Computed values

| compound | space group | theory | remark | result | experiment |
|---|---|---|---|---|---|
| glassy La0.88Al0.12O1.5 | - | r²SCAN+rVV10 | a learned potential made the glass | mean Born charge (Al) 2.58 e; mean Born charge (La) 4.03 e; mean Born charge (O) -2.57 e | - |
| Y3Fe5O12 | Ia-3d | r²SCAN+U | - | electrons per atom (filled shells, Y 4d) 1.1; band centre from the valence band top (filled shells, Y 4d) -3.23 eV; electrons per atom (filled shells, Fe 3d) 5.7; band centre from the valence band top (filled shells, Fe 3d) -5.32 eV; electrons per atom (filled shells, O 2p) 5.1; band centre from the valence band top (filled shells, O 2p) -2.66 eV | - |
| Sc2TiNi2 | Immm | r2SCAN | - | absorption of a small sphere in water (400 to 700 nm) 17 μm²/μm³; absorption of a small sphere in water (700 to 1350 nm) 4.8 μm²/μm³ | - |
| C14H12Co3N2O12 | P-1 | r²SCAN+rVV10 | - | electron mass (at 5° from [111]) 2.7 m_e; electron mass (at 6° from [11−1]) 3.4 m_e; electron mass (at 10° from [1−10]) 31 m_e | - |
| ThGe | P63/mmc | r2SCAN | - | volume 28 Å³ per atom | ThGe (Fm-3m): volume = 27.63 Å³/atom (diffraction) |
| CaAu2F8 | P4/mcc | r2SCAN | - | shear modulus 17.8 GPa; Young's modulus 41.8 GPa; Poisson ratio 0.18; density 5.49 g/cm³; hydrostatic bulk modulus 19.9 GPa; universal anisotropy index 0.50 | - |
| La4As2SeS | Imma | r²SCAN+rVV10 | - | energy of formation -2.1 eV per atom | - |
| HfZr2Ni4Bi2Sb2 | I-42m | r2SCAN | - | bulk modulus 111 GPa | - |